Calculated properties

At the r2SCAN meta-GGA level, wurtzite BeO (+2% strain applied along the [11-20] axis) shows a lattice parameter along the a axis of 2.698 angstrom, a unit cell dimension c of 4.364 angstrom, a mass density of 2.983 g/cc, an avg. NN distance r_NN of 1.645 angstrom, a distance from beryllium to the closest atom in its first coordination shell of 1.645 angstrom and a distance from beryllium to the furthest atom in its first coordination sphere of 1.659 angstrom. When unstrained BeO (P63mc) is measured, the density is 2.9 g/cm³ (293 K). When unstrained BeO (wurtzite, P63mc) is measured, a = 2.698, c = 4.376 Å. At the DFT (PBEsol) level, La4B2N5 (No. 12) shows a lattice parameter along the a axis of 12.53 angstrom, a unit-cell parameter b of 3.640 angstrom, a unit cell dimension c of 9.090 angstrom, a mass density of 6.722 g/cc, an avg. NN distance r_NN of 1.939 angstrom and a conventional unit-cell parameter β of 129.5 degrees. According to r2SCANh, sodalite-type Ca4Al6WO16 (No. 217) has a lattice parameter along the a axis of 9.348 angstrom. In the lab, Ca4Al6WO16 (I-43m) shows a = 9.29 Å (diffraction). At the HSE06 hybrid DFT level, Hg2Cd3Te5 (R3m) shows a lattice parameter along the a axis of 4.643 angstrom, a unit cell dimension c of 56.80 angstrom, a mass density of 6.467 g/cc, an avg. NN distance r_NN of 2.841 angstrom, a distance from cadmium to the closest atom in its first coordination shell of 2.840 angstrom and a distance from cadmium to the furthest atom in its first coordination sphere of 2.848 angstrom. According to r2SCAN meta-GGA, ordered Ta1.25Nb0.75C (No. 8) has a lattice parameter along the a axis of 11.29 angstrom, a unit-cell parameter b of 3.119 angstrom, a unit cell dimension c of 10.81 angstrom and a conventional unit-cell parameter β of 118.6 degrees. At the r2SCAN meta-GGA level, Sn substituting for Ti in TiAu2 (I4/mmm) (20% Sn) shows a lattice parameter along the a axis of 3.484 angstrom, a unit cell dimension c of 8.600 angstrom, a mean distance between the dopant and its 10 nearest neighbours of 2.915 angstrom and a relative change in volume per atom of 3.145 %. According to revPBE+D3, K2Sn2S5 (No. 15) has a lattice parameter along the a axis of 10.947 angstrom, a unit-cell parameter b of 7.680 angstrom, a unit cell dimension c of 11.614 angstrom and a β of 107.77 degrees. At the r2SCAN meta-GGA level, ZrHf2Se (No. 63) shows a lattice parameter along the a axis of 3.645 angstrom, a unit-cell parameter b of 10.26 angstrom, a unit cell dimension c of 8.662 angstrom, a mass density of 10.81 g/cc, an avg. NN distance r_NN of 2.766 angstrom and an average bond length from Hf to its 10 closest atoms of 3.025 angstrom. At the r2SCAN meta-GGA level, SrMg2TeO6 (No. 148) (at a pressure of 10 GPa) shows a lattice parameter along the a axis of 5.442 angstrom, a unit cell dimension c of 13.91 angstrom, a mass density of 5.026 g/cc, an avg. NN distance r_NN of 1.966 angstrom, a distance from strontium to the closest atom in its first coordination shell of 2.412 angstrom and a distance from strontium to the furthest atom in its first coordination sphere of 2.412 angstrom. At the r2SCAN meta-GGA level, Tl_Sn in Cs2SrSn2S4 (No. 12) (1 out of 6) shows a lattice parameter along the a axis of 17.97 angstrom, a unit-cell parameter b of 4.157 angstrom, a unit cell dimension c of 8.817 angstrom, a mean distance between the dopant and its 3 nearest neighbours of 2.963 angstrom and a relative change in volume per atom of 0.094 %. According to DFT (PBEsol), AuAg2Te2 (No. 12) (biaxially strained by +1.2% in the (010) plane) has a lattice parameter along the a axis of 11.81 angstrom, a unit-cell parameter b of 4.932 angstrom, a unit cell dimension c of 9.298 angstrom, a mass density of 9.409 g/cc, an avg. NN distance r_NN of 2.754 angstrom and a distance from gold to the closest atom in its first coordination shell of 2.717 angstrom. According to DFT (PBEsol), B substituting for N in LiUN2 (I41/amd) (1 in 16) has a lattice parameter along the a axis of 4.336 angstrom, a unit cell dimension c of 11.05 angstrom, a mean distance between the dopant and its 5 nearest neighbours of 2.282 angstrom and a relative change in volume per atom of 0.894 %. According to r2SCAN+D4, BiTeCl (No. 186) has a lattice parameter along the a axis of 4.268 angstrom and a unit cell dimension c of 12.735 angstrom. In experiments on it, a = 4.245, c = 12.399 Å (hexagonal layered low-pressure phase, single crystal, single-crystal XRD). At the r2SCAN meta-GGA level, BeTe (No. 216) shows a lattice parameter along the a axis of 5.663 angstrom, a mass density of 4.997 g/cc, an avg. NN distance r_NN of 2.452 angstrom and a shortest Be nearest-neighbor distance of 2.452 angstrom. Experiment gives BeTe (F-43m) a = 5.626 Å (sphalerite, 298 K) and a density of 5.09 g/cm³ (zincblende, calculated (X-ray) density). According to BLYP, A15 Cr3Ga has a lattice parameter along the a axis of 4.648 angstrom. When it is measured, a = 4.645 Å (Cr3Si type). At the DFT (PBEsol) level, S_O (site 2 of 3) in Bi3GaO6 (No. 14) (1 out of 24) shows a lattice parameter along the a axis of 5.531 angstrom, a unit-cell parameter b of 6.357 angstrom, a unit cell dimension c of 9.821 angstrom, a mean separation between the doped site and its nearest neighbour (NN) of 2.397 angstrom and a relative change in volume per atom of 4.329 %. According to HSE06+D3, MoSe2 (No. 187) has a lattice parameter along the a axis of 3.262 angstrom, a unit cell dimension c of 20.23 angstrom, a mass density of 6.781 g/cc, an avg. NN distance r_NN of 2.506 angstrom, a distance from molybdenum to the closest atom in its first coordination shell of 2.506 angstrom and a distance from molybdenum to the furthest atom in its first coordination sphere of 2.506 angstrom. Experiment gives MoSe2 (hexagonal, P63/mmc) a density of 6.9 g/cm³ (298 K). At the r2SCAN meta-GGA level, Fe_Mg in Mg2CuAlSe4 (No. 121) (1 out of 8) shows a lattice parameter along the a axis of 5.742 angstrom, a unit cell dimension c of 11.47 angstrom, a mean distance between the dopant and its 4 nearest neighbours of 2.469 angstrom and a relative change in volume per atom of -0.844 %. At the r2SCAN meta-GGA level, ordered LaPtSi0.5Ge1.5 (No. 38) (+3% strain applied along the [001] axis) shows a lattice parameter along the a axis of 4.331 angstrom, a unit-cell parameter b of 4.380 angstrom, a unit cell dimension c of 17.68 angstrom, a mass density of 9.051 g/cc, an avg. NN distance r_NN of 2.688 angstrom and a distance from platinum to the closest atom in its first coordination shell of 2.396 angstrom. According to DFT-LDA, AgVO2(IO3)2 (No. 56) has a lattice parameter along the a axis of 10.288 angstrom, a unit-cell parameter b of 17.156 angstrom and a unit cell dimension c of 13.789 angstrom. At the r2SCAN meta-GGA level, Y substituting for Ti in delta′-Ti2N (I41/amd) (1 in 20) shows a lattice parameter along the a axis of 4.166 angstrom, a unit cell dimension c of 8.944 angstrom, a mean distance between the dopant and its 3 nearest neighbours of 2.272 angstrom and a relative change in volume per atom of 2.848 %. At the HSE06 hybrid DFT level, Ag_Y in thortveitite-type Y2Si2O7 (x_Ag = 16.7%) shows a lattice parameter along the a axis of 6.815 angstrom, a unit-cell parameter b of 8.935 angstrom, a unit cell dimension c of 4.733 angstrom, a mean distance between the dopant and its 6 nearest neighbours of 2.198 angstrom and a relative change in volume per atom of -1.420 %. At the MS2 level, D022 VAl3 (I4/mmm) shows a lattice parameter along the a axis of 3.745 angstrom and a unit cell dimension c of 8.259 angstrom. Experiment gives it a = 3.78, c = 8.321 Å (D022). At the HSE06 hybrid DFT level, ordered Cs0.5Rb1.5PBr5 (No. 25) (at a pressure of 1.5 GPa) shows a lattice parameter along the a axis of 7.627 angstrom, a unit-cell parameter b of 7.667 angstrom, a unit cell dimension c of 9.248 angstrom, a mass density of 3.839 g/cc, an avg. NN distance r_NN of 2.728 angstrom and a distance from rubidium to the closest atom in its first coordination shell of 3.512 angstrom.